DFT results

r²SCAN gives monoclinic AlAgP2O7 (space group No. 14) a volume of 11.1 Å³/atom.
PBEsol gives tetragonal SnHfSi2O8 (space group No. 119) a volume of 10.7 Å³/atom.
r²SCAN gives tetragonal ordered Hf0.5Zr4.5In (space group No. 123) a volume of 22.7 Å³/atom.
r²SCAN gives monoclinic Ga7ScMg8Ag16F56 (space group No. 12) a volume of 13.0 Å³/atom.
r²SCAN predicts that Ba2LaF8 (space group Immm) has a volume of 15.4 Å³/atom.
r²SCAN gives hexagonal VS (space group No. 194) a volume of 15.7 Å³/atom. When it is measured, the volume is 14.21 Å³/atom (diffraction).
r²SCAN gives SiO2 (space group I-42d) a volume of 14.9 Å³/atom. Measurements on SiO2 (P3121) find a volume of 12.58 Å³/atom (diffraction).
r²SCAN predicts that trigonal Bi2BaO6 (space group No. 162) has a volume of 17.5 Å³/atom.